Calculated properties

r²SCAN+rVV10 gives trigonal Mg2IBr3 in P-3m1, no. 164 an energy above the convex hull of 10 meV per atom, an E_coh of 3.17 eV atom⁻¹, a crystallographic density D_x of 3.99 g/cm^3 and a spin-orbit-corrected formation energy per atom of -1.570 eV atom⁻¹.
r²SCAN+rVV10 predicts that trigonal YLaGeCl2 in P3m1, no. 156 has a V_zz(Ge) of -0.77 ×10²¹ V/m², a quadrupole asymmetry parameter for germanium of 0.00, a magnitude of C_Q(Ge) of 3.66 MHz and a frequency of the uppermost Ge NQR line of 0.609 MHz.
r²SCAN with HSE06 band edges gives a S-site vacancy in orthorhombic Al2Ga3P3S3 in Pmm2, no. 25 (Wyckoff position 1b at (0, 0.5, 0.22), most favourable chemical potential limit for the defect) (remark: further charges may be stable) a defect formation energy ΔH_D,q (q = +2, E_F = E_V) of 0.18 eV, a defect formation energy ΔH_D,q (q = +1, E_F = E_V) of 0.83 eV, a defect formation energy ΔH_D,q (q = 0, E_F = E_V) of 1.19 eV and a defect formation energy ΔH_D,q (q = -2, E_F = E_V) of 6.70 eV.
As measured, WAs2 (C2/m) has a = 9.085, b = 3.318, c = 7.69 Å (powder, X-ray diffraction, on the paper's own axes). r²SCAN gives monoclinic tungsten diarsenide in C2/m, no. 12 ((010) in-plane biaxial strain of +2.4%) a length of lattice vector a of 9.290 Å, a b-axis lattice constant of 3.294 Å, a cell parameter along the c axis of 7.900 Å, a crystallographic density D_x of 10.53 g/cm^3, a mean nearest-neighbour (NN) spacing of 2.574 Å and a smallest first-neighbour distance of arsenic of 2.497 Å.
HSE06+SOC predicts that p-type transport in Cs3HSe2O8 phase III (remark: The holes are so heavy that they may hop rather than move in bands, which the calculation assumes) has a Seebeck coefficient at 600 K and a carrier concentration of 1e+18 cm⁻³ of 847 μV K⁻¹, a Seebeck coefficient at 600 K and a carrier concentration of 1e+19 cm⁻³ of 649 μV K⁻¹, a Seebeck coefficient at 600 K and a carrier concentration of 1e+20 cm⁻³ of 451 μV K⁻¹ and a Seebeck coefficient at 600 K and a carrier concentration of 1e+21 cm⁻³ of 253 μV K⁻¹.
HSE gives orthorhombic Cu2Y2O5 in Pnma, no. 62 a magnetic moment per atom of 0.0 μB per atom.
r²SCAN+rVV10 predicts that monoclinic BiY6Sb2As3 in C2/m, no. 12 has a reflectivity at 450 nm of 36 %, a reflectivity at 550 nm of 35 %, a reflectivity at 633 nm of 37 % and a reflectivity at 650 nm of 37 %.
r²SCAN+rVV10 gives the (110) monoclinic SnCdCu2Te3Se surface in Cm, no. 8 (terminated by a half layer of Cd, with Te beneath, from the bulk band edges) a surface ionization potential (IP) of 4.8 eV.
r²SCAN predicts that tetragonal Pt2PdIr in P4/mmm, no. 123 has a V_zz(Pd) of 1.06 ×10²¹ V/m², a quadrupole asymmetry parameter for palladium of 0.00, a magnitude of C_Q(Pd) of 16.9 MHz and a frequency of the uppermost Pd NQR line of 5.08 MHz.
r²SCAN gives the 119Sn Mössbauer spectrum of La4RuSn3 in Pmm2 an average isomer shift relative to CaSnO3 or SnO2 of 1.94 mm/s.
r²SCAN+rVV10 gives a neutral Se-site vacancy in monoclinic RhAsSe in P2_1, no. 4 a total magnetic moment change ΔM upon vacancy formation of 0.00 Bohr magnetons.
r²SCAN+rVV10 gives tetragonal In3BiTe2 in I4/mmm, no. 139 (remark: without scattering by electrons; metallic, and in good metals electrons carry most of the heat; the lattice part leaves out scattering by electrons, so may be too high) a charge-carrier thermal conductivity LσT at 300 K calculated with r²SCAN of 30.00 W/m-K, a lattice thermal conductivity along the a axis at 300 K from the Boltzmann transport equation with r2SCAN of 2.81 W/m-K, a lattice thermal conductivity along the b axis at 300 K (BTE, r2SCAN) of 2.81 W/m-K, a c-axis lattice thermal conductivity at 300 K from the Boltzmann transport equation with r2SCAN of 1.10 W/m-K, a mean κ_lat at 300 K with no phonon–isotope scattering (r2SCAN phonon BTE) of 2.24 W/m-K and a largest eigenvalue of κ_lat (r2SCAN, phonon BTE, T = 300 K) of 2.81 W/m-K.
r²SCAN predicts that monoclinic V4Ba2Te3O18 in C2/c, no. 15 has an energy above the convex hull of 0.0 meV per atom, an E_coh of 5.25 eV atom⁻¹, a crystallographic density D_x of 4.62 g/cm^3 and a spin-orbit-corrected formation energy per atom of -2.252 eV atom⁻¹.
r²SCAN+rVV10 predicts that rhombohedral Bi2Se2S in R3m, no. 160 has a volume per atom of 28 Å3/atom.
LMBJ predicts that tetragonal Ga3PAs2 in I-4m2, no. 119 has a calculated energy band gap of 1.9 eV.
In experiments on SnCs2I5Br (alloy, Fm-3m), the band gap is 1.38 eV (film, optical absorption edge). r²SCAN+SOC predicts that tetragonal SnCs2I5Br in I4mm, no. 107 has a r2SCAN gap with SOC of 0.31 eV.
r²SCAN+D3(BJ) predicts that Cl replacing S in trigonal In6Se5S in P3m1, no. 156 (site fraction 1/4) (remark: doubtful: the moment doesn't fit the electron count, so bands are partly filled on this k-mesh) has a total magnetization of the cell of 0.556 Bohr magnetons and a maximum spin magnetic moment on a single atom of 0.054 Bohr magnetons.
GGA-PBEsol gives CoPd3Fe3 in R3m a density of states within about 0.2 eV of the Fermi energy of 0.985 states/eV per atom, a DOS spin polarization near E_F of -67.18 % and a maximum spin magnetic moment on a single atom of 2.949 Bohr magnetons.
HSE gives orthorhombic Sc2AsSb in Imma, no. 74 (remark: doubtful: it includes the strain energy of another functional's geometry) an energy difference ΔE with respect to the P4/mmm ordered configuration of -23.94 meV per atom.
diffusion Monte Carlo on cohesion (with LDA's fixed nodes, against r²SCAN) predicts that monoclinic TeSe3O9 in Cc, no. 9 has a DMC correction to E_coh of -0.20 eV atom⁻¹.
r²SCAN+rVV10 gives orthorhombic C8H12CoN2O4S in Pmc2_1, no. 26 a magnetic moment per atom of 0.1 μB per atom.
r²SCAN+rVV10 predicts that monoclinic BiN2F3 in P2_1/m, no. 11 has a C44 of 1.7 GPa, a C55 of 6.4 GPa, a C66 of 1.5 GPa, a C15 of 2.5 GPa, a C25 of -1.1 GPa and a C35 of -1.8 GPa.
r²SCAN gives tetragonal Pd2TiTa in P4mm, no. 99 a density of states within about 0.2 eV of the Fermi energy of 0.435 states/eV per atom and an average Fermi velocity of 4.381 10⁵ m/s.
r²SCAN gives rhombohedral Ir3Sc2Si in R-3m, no. 166 a V_zz(Sc) of 0.28 ×10²¹ V/m², a quadrupole asymmetry parameter for scandium of 0.00, a magnitude of C_Q(Sc) of 1.50 MHz, a frequency of the uppermost Sc NQR line of 0.321 MHz, a V_zz(Si) of -3.15 ×10²¹ V/m² and a quadrupole asymmetry parameter for silicon of 0.00.